First-principles data

Crystal; Space group; Case; Functional; Remark; Result; lab value
SiGeS4; C2; -; MACE-MPA-0 (machine-learned potential); -; "shear modulus (VRH average) 15.46 GPa; polycrystalline Young's modulus (Hill) 37.83 GPa; maximum zone-centre vibrational frequency of the computational cell 485.3 cm-1; relative energy E_rel (reference: I-4 ordering) 3.166 meV atom⁻¹; Hill-averaged Poisson ratio 0.223; longitudinal sound velocity vl (polycrystalline) 4.085 km s⁻¹"; -
CuTi2Sb3; P-4m2; -; LAK; -; near-Fermi-level density of states (DOS, window half-width ≈ 0.2 eV) 0.679 states/eV per atom; -
Al7BN8; Cm; -; r²SCAN; -; "mean Bader charge on aluminum atoms 2.49 e; mean Bader charge on boron atoms 2.16 e; mean Bader charge on nitrogen atoms -2.44 e"; -
BaAg2Se2; I41/amd; -; r2SCAN + spin-orbit coupling; -; "valence-band spin splitting 0.00 meV; valence-band spin-splitting coefficient α 0.00 eV Å; conduction-electron spin splitting 0.00 meV; CB spin-splitting coefficient α 0.00 eV Å"; -
Sc2MnGeC; P4/mmm; -; r²SCAN; -; "modulus of elasticity in shear 84.2 GPa; Young's modulus 201 GPa; Poisson's ratio σ 0.19; density 4.76 g/cc; bulk modulus 109 GPa; universal anisotropic index 0.14"; -
Y3PdCu2; P4/mmm; -; r²SCAN; -; "mean Bader charge on yttrium atoms 1.56 e; mean Bader charge on palladium atoms -1.70 e; mean Bader charge on copper atoms -1.49 e"; -
C4H32N2O20P4Zn; P-1; -; r2SCAN+rVV10; -; "mean Bader atomic volume of nitrogen 12.5 Å3; mean Bader atomic volume of hydrogen 2.7 Å3; mean Bader atomic volume of zinc 8.7 Å3; mean Bader atomic volume of carbon 9.5 Å3; mean Bader atomic volume of phosphorus 3.4 Å3; mean Bader atomic volume of oxygen 17.5 Å3"; -
PdPt2Ge4; C2/m; -; r²SCAN; -; "nearest-neighbour spacing d(Ge–Ge) 2.50 Å; shortest Pt–Ge distance 2.50 Å; shortest Pd–Ge distance 2.54 Å"; -
MgAg2MoSe4; I-4; -; r²SCAN; not the ground state; compression modulus 52 GPa; -
BaGaTaO5; C2/c; -; r²SCAN; -; atomic volume 14.5 A^3/atom; -
Sr2C12HF; P3m1; -; r²SCAN; the magnetic order is undecided; net spin moment 0.04 μB per atom; -
ZrP2S7; Fddd; -; r2SCAN+rVV10; -; compression modulus 20 GPa; -
Ra2MgB6O12; R-3; -; r²SCAN; -; "in-plane (ab) electron effective mass 0.54 mₑ; electron m* (∥ c) 0.37 mₑ"; -
thoreaulite (SnTa2O6); -; -; r²SCAN; -; "Fröhlich α (holes) 2.93; polaron binding energy Ep (holes) 213 meV; mean polar LO phonon energy 69 meV"; -
CsK3Bi2O5; Cm; -; r²SCAN; -; average electron effective mass 1.40 mₑ; -
luzonite-type InGa3N4; -; Ga–In antisite pair, charge: 0; r²SCAN; -; energy required to interchange two atoms on nearby lattice sites -0.24 eV; -
In3AsTe6; P-1; start: r²SCAN; GW (G₀W₀@r2SCAN); -; calculated E_gap 0.83 eV; -
W3MoSi8; P4/mmm; -; PET-OMAD-S (machine-learned potential); -; atomic volume 13.4 A^3/atom; -
In4Br7; C2/c; -; r2SCAN+rVV10; -; atomic volume 34.0 A^3/atom; In4Br7 (R-3m): volume 35.09 Å³/atom (diffraction)
Ge25Sb9Se61Te5 glass; -; -; r2SCAN+rVV10; a learned potential made the glass; "density 4.524 g/cc; Young's modulus 17.050 GPa; mean coordination number ⟨r⟩ 2.610; average bond length d_avg 2.453 Å; ΔEf -0.184 eV/atom"; -
zinc-blende GaAs; -; N(As)–Li(i) complex; HSE; the host may rearrange around N_As–Li_i(-1); "E(-/+) - E_VBM 1.19 eV; E_CBM - E(-/+) 0.16 eV"; -
ScGeNbO6; Pnc2; -; r²SCAN; -; calculated direct band gap 3.22 eV; -
MgIn2Sn5; Imm2; -; r²SCAN; -; formation energy from the elements 0.11 eV/atom; -
NiSc7Cl12; R-3; -; r²SCAN; -; "effective hole mass parallel to the ab plane 12 mₑ; mh* along c 11 mₑ"; -
C3H4KN7O; P21; -; r2SCAN+rVV10 and r2SCAN; -; "Raman shift of the strongest line 1597 cm-1; percent area of the most intense Raman band 15; scattering efficiency of the most intense Raman band 150 ×10⁻⁹ per cm per sr; total Raman efficiency S_tot 960 ×10⁻⁹ per cm per sr; average electronic dielectric constant 2.65"; -
TiVRu2Si4; P4/mmm; -; LDA (VWN); -; near-Fermi-level density of states (DOS, window half-width ≈ 0.2 eV) 0.597 states/eV per atom; -
La2Fe2Ge2C; C2/m; -; r²SCAN; metallic, and in good metals electrons carry most of the heat; "bulk modulus divided by modulus of rigidity 1.63; vl 4.67 km s⁻¹; S-wave velocity VS 2.71 km s⁻¹; mean acoustic wave velocity 3.01 km s⁻¹; Debye temp. 335 K; minimum lattice thermal conductivity 0.79 W/mK"; -
monoclinic HfO2; P21/c; W(Hf); HSE; some electrons of W_Hf(-3) may be the host's own; net spin magnetic moment ms at defect charge -3 1 μB; -
LiSc2I6; P-1; -; r2SCAN+rVV10 shifted to the HSE06 gap; -; "index of refraction for b-polarized light (589 nm) 0.14; 589 nm refractive index along an indicatrix axis inclined at 26° to a 2.15; 589 nm refractive index for polarization 33° off the c-axis 2.26"; -
Rb6HBr3F2; C2/m; -; r2SCAN+rVV10 shifted to the HSE06 gap; -; "n∞ 1.59; high-frequency dielectric constant 2.52; refractive index at 589 nm 1.61; long-wavelength birefringence 0.019; Δn(589 nm) 0.020; Abbe number Vd 37"; -
CsRb2InBr4; P2/m; -; optB88-vdW; doubtful; orientationally averaged effective hole mass (harmonic average) 2.199 mₑ; -
3R-MoS2; R3m; -; r²SCAN; -; "refractive index for light polarized perpendicular to the c axis 3.850; refractive index for light polarized along the c axis 2.432"; refractive index 4.6 (3-layer polytype, at 760 nm, in the basal plane, s-SNOM imaging of waveguide modes), refractive index 4.12 (3-layer polytype, at 1520 nm, in the basal plane, s-SNOM imaging of waveguide modes)